Al3BP3As [Pmm2] by r²SCAN (remark: without LO-TO splitting) => highest phonon wavenumber at q = 0 (without LO–TO splitting) 636 cm⁻¹
monoclinic SnP₂O₇ (tin(IV) pyrophosphate) [P2₁/c] by HSE06 => cell volume per atom 14 A^3/atom [experimental value: SnP2O7 (Pa-3): volume = 14.04 Å³/atom (diffraction)]